First-principles data

Q: What does r2SCAN give for Sc₄RuPd₂In (R-3m, No. 166)?
A: The shear modulus is 37.5 GPa, the Young's modulus is 101 GPa, the Poisson ratio is 0.35, the density is 6.80 g/cm³, the hydrostatic bulk modulus is 109 GPa and the universal anisotropy index is 0.37.

Q: What does r2SCAN+rVV10 give for TaVSe₃ (C2/m, No. 12)?
A: The shear modulus is 29.8 GPa, the Young's modulus is 74.2 GPa, the Poisson ratio is 0.24, the density is 7.41 g/cm³, the hydrostatic bulk modulus is 35.2 GPa and the universal anisotropy index is 9.7.

Q: What does r2SCAN give for Mn₂FeB₂ (Cmmm, No. 65)?
A: The shear modulus is 147 GPa, the Young's modulus is 358 GPa, the Poisson ratio is 0.22, the density is 6.86 g/cm³, the hydrostatic bulk modulus is 211 GPa and the universal anisotropy index is 0.10.

Task: estimate the r2SCAN+U result for NaBaLaWO6 (P21).
Answer: shear modulus 49 GPa and Young's modulus 125 GPa

Task: estimate the r2SCAN result for BaMg₂ (Fd-3m, No. 227).
Answer: shear modulus 11.2 GPa, Young's modulus 28.9 GPa, Poisson ratio 0.29, density 3.00 g/cm³, hydrostatic bulk modulus 22.8 GPa and universal anisotropy index 0.03

Q: What does r2SCAN give for Tl₂MoO₄ (C2, No. 5)?
A: The shear modulus is 10.4 GPa, the Young's modulus is 27.1 GPa, the Poisson ratio is 0.30, the density is 6.91 g/cm³, the hydrostatic bulk modulus is 22.4 GPa and the universal anisotropy index is 0.27.

Q: What does r2SCAN+rVV10 give for Ba2OTe (P4/nmm)?
A: The shear modulus is 18 GPa and the Young's modulus is 47 GPa.

Task: estimate the r2SCAN result for La₃In₂Sn (P-3m1, No. 164).
Answer: shear modulus 11.2 GPa, Young's modulus 31.4 GPa, Poisson ratio 0.40, density 6.83 g/cm³, hydrostatic bulk modulus 51.8 GPa and universal anisotropy index 19

In the lab, ZnS (F-43m) shows a shear modulus of 31.5 GPa (sphalerite, 298 K, isotropic average), a Young's modulus of 75 GPa (zincblende), a Poisson's ratio of 0.29 (sphalerite, CVD material), a density of 4.09 g/cm³ (sphalerite) and a bulk modulus of 77.1 GPa.
Q: What does r2SCAN give for zinc-blende ZnS (F-43m, No. 216)?
A: The shear modulus is 35.8 GPa, the Young's modulus is 93.1 GPa, the Poisson ratio is 0.30, the density is 4.13 g/cm³, the hydrostatic bulk modulus is 78.5 GPa and the universal anisotropy index is 0.90.

Task: estimate the r2SCAN result for InSnF₆ (Fm-3m, No. 225).
Answer: shear modulus 32.4 GPa, Young's modulus 86.4 GPa, Poisson ratio 0.33, density 3.90 g/cm³, hydrostatic bulk modulus 86.9 GPa and universal anisotropy index 8.1